First-principles data

crystal	space group	system	experimental value	theory	polycrystalline Poisson's ratio ν (Hill average)	polycrystalline P-wave velocity [km/s]	shear sound speed (polycrystalline) [km/s]	Debye temperature from elastic constants [K]
rock-salt ScN	Fm-3m	-	Debye temperature = 721 K	LDA	0.195	10.16	6.256	926.6
NaAg2	Fd-3m, no. 227	-	Debye temperature = 233 K (polycrystal, calorimetric, low-temperature heat capacity)	PBEsol	0.292	3.822	2.071	252.9
TiRh3	Pm-3m, no. 221	-	Debye temperature = 526 K (calorimetric)	PBEsol	0.265	6.486	3.667	507.4
Nb3Ir	Pm-3n	-	Debye temperature = 409 K (A15)	PBEsol	0.303	5.740	3.051	397.3
tantalum monoxide (TaO)	Pm-3m, no. 221	-	-	PBEsol	0.238	6.295	3.690	527.8
rock salt magnesium selenide	-	external pressure of 4.5 GPa	-	PBEsol	0.240	5.820	3.405	421.0
Mg3Sb	Pm-3m, no. 221	-	-	PBEsol	0.322	4.370	2.238	265.1
niobium iron antimonide (NbFeSb)	F-43m, no. 216	external pressure of 6 GPa	NbFeSb (F-43m) at ambient pressure: Debye temperature = 375 K (polycrystal, calorimetric, C/T vs T² fit below 11 K)	PBEsol	0.304	6.097	3.236	422.9